Q: What does an estimate of Ce³⁺'s light (r²SCAN+U ΔSCF and a learned potential's force constants) give for CaZn(SO4)2 [C2/m]?
A: The estimated Stokes shift of the Ce³⁺ emission is 0.09 eV and the estimated PL linewidth of each Ce(III) doublet component at T = 300 K is 125 meV.

Task: estimate the an estimate of Ce³⁺'s light (PBEsol ΔSCF and a learned potential's force constants) result for CaLaAlSiN4 [Pca21].
Answer: estimated Stokes shift of the Ce³⁺ emission 0.50 eV and estimated PL linewidth of each Ce(III) doublet component at T = 300 K 282 meV